[SCAN] tetragonal GaBAs2 [P-4m2, #115] (remark: doubtful: the cell and its end members may not have kept one structure): energy of mixing ΔE_mix (reference states: GaAs and BAs, both in space group F-43m) = 197.6 meV/atom
[r2SCAN+rVV10] orthorhombic CaSiH [Cmcm, #63]: theoretical density = 2.30 g/cm³, energy above the convex hull of competing phases = 70 meV/atom, cohesion energy = 3.62 eV per atom, DOS(EF) = 0.22 per eV per atom
[HSE06@PBE] orthorhombic LaYO3, input geometry: Pna21, No. 33: calculated minimum direct band gap = 7.114 eV
[PET-MAD, quasi-harmonic to first order, on a structure that the potential relaxed and DFT didn't] orthorhombic ThIrB2 [Pnma, #62]: axial thermal expansivity (1/c)(dc/dT) at 300 K from an ML potential = 9.0 10⁻⁶/K
[DFT (PBEsol)] stishovite (SiO2) [P42/mnm], at 2 GPa: volume = 7.8 A^3/atom [experiment: SiO2 (P42/mnm) at ambient pressure: volume = 7.79 Å³/atom (diffraction)]
[r2SCAN, for the best-conducting or the mean polarisation] cubic TiRh7 [Fm-3m, #225]: lowest plasmon energy ħω_p (highest-conductivity or averaged polarization) = 9.50 eV
[r2SCAN, from the optical spectrum] monoclinic Sr2Mg2Rh [P21/m, #11]: plasma frequency ωp of the free electrons = 2.98 eV
[PBEsol with the coupling to phonons] TiMo2AlC2 [P63/mmc]: Sommerfeld coefficient = 10.04 mJ/(mol K²)
[r2SCAN meta-GGA] hexagonal MoBe4C3 [P63/mmc, #194]: formation energy per atom = -0.26 eV per atom
[r2SCAN meta-GGA] CaCuGe2O6 [C2/c]: net spin moment = 0.00 μB per atom
[PET-OMAD, quasi-harmonic to first order, on a structure that the potential relaxed and DFT didn't] YRhGa2 [Cmcm]: αL (directional avg., 300 K, ML potential) = 12.2 10⁻⁶/K, thermodynamic Grüneisen parameter at 300 K computed with a machine-learned interatomic potential = 1.55, thermal pressure coefficient at 300 K from a machine-learning potential = 3.49 MPa/K, αa(300 K) from a machine-learned interatomic potential = -4.4 10⁻⁶/K, αb (300 K, MLIP) = 8.4 10⁻⁶/K, axial thermal expansivity (1/c)(dc/dT) at 300 K from an ML potential = 32.4 10⁻⁶/K
[isotropic Eliashberg theory in PBEsol] rhombohedral Y3Ag2Al7 [R-3m, #166]: isotropic Eliashberg Tc = 0.0 K
[DFT (PBEsol)] TiP-type ZrAs [P63/mmc], -1% biaxial strain in the (0001) plane: out-of-plane strain normal to (0001) = 0.949 %
[r2SCAN meta-GGA] zincblende PdH: theoretical density = 9.53 g/cm³, energy above the convex hull of competing phases = -39 meV/atom, DOS(EF) = 0.22 per eV per atom
[r2SCAN+U] Ba3Fe2O5 [Immm]: maximum magnetic moment on an individual atom = 3.38 μ_B, saturation magnetization = 0.00 T, energy of the lowest non-ferromagnetic order relative to the ferromagnetic state = -90 meV per magnetic atom
[r2SCAN meta-GGA] tetragonal TiHfCO [P4/mmm, #123] (remark: without LO-TO splitting): ω_max(Γ) = 561 cm⁻¹
[DFT (PBEsol)] M'-YTaO4 [P2/c]: bulk modulus B0 = 156 GPa
[r2SCAN+rVV10] Rb6O2Te [P-31m]: formation energy per atom = -1.12 eV per atom
[DFT-LDA] monoclinic NbAlBi [Cc, #9]: calculated band-gap energy = 0.00 eV
[G0W0 with spin-orbit coupling] orthorhombic Cs2As3 [Fmmm, #69]: calculated band-gap energy = 1.55 eV
[DFT-LDA] cubic ZnGa2 [Fm-3m, #225] (remark: doubtful): Fermi-surface average of vF = 13.56 10⁵ m/s
[r2SCAN+U] monoclinic K2Mn3V2O8(OH)2 [C2/m, #12]: formation energy per atom = -2.14 eV per atom
[PBEsol+D3(BJ)] NiAs-type AuSn, pressurized to 6 GPa: D(E) averaged from about 0.2 eV below to about 0.2 eV above EF = 0.310 states/eV per atom, Fermi-surface average of vF = 11.60 10⁵ m/s
[r2SCAN meta-GGA] calcite-type AlBO3 [R-3c, #167]: theoretical density = 3.60 g/cm³, energy above the convex hull of competing phases = 1 meV/atom, cohesion energy = 6.62 eV per atom
[DFT (PBEsol)] cubic LiYPt2 [Fm-3m, #225]: net spin moment = 0.00 μB per atom
[r2SCAN meta-GGA] orthorhombic TcP2 [Pnnm, #58]: theoretical density = 5.87 g/cm³, energy above the convex hull of competing phases = 118 meV/atom, cohesion energy = 4.79 eV per atom, DOS(EF) = 0.53 per eV per atom
[optB86b-vdW] monoclinic PbHSeBr [C2/m, #12]: volume = 25.5 A^3/atom
[r2SCAN+rVV10] orthorhombic GaSnO(BO3) [Pmc21, #26]: formation energy per atom = -2.11 eV per atom
[PBEsol, Reuss's bound at 300 K] cubic Mg4Rh7P6 [Im-3m, #229]: BR (300 K, PBEsol) = 162.4 GPa
[SevenNet-0 (machine-learned potential)] tetragonal HfZrCO [P4/mmm, #123]: elastic stiffness coefficient c44 = 85.30 GPa, polycrystalline Poisson's ratio ν (Hill average) = 0.324, longitudinal wave velocity of the polycrystalline aggregate = 6.400 km/s, polycrystalline transverse sound velocity = 3.263 km/s, Debye temperature from elastic constants = 471.0 K
[DD-r2SCANH] orthorhombic NaAlO2 [Pna21, #33]: minimum direct energy gap less the fundamental gap with the dielectric-dependent hybrid DD-r²SCANH = 0.06 eV
[r2SCAN, for the best-conducting or the mean polarisation] orthorhombic MgHgIn [Imm2, #44]: lowest plasmon energy ħω_p (highest-conductivity or averaged polarization) = 10.22 eV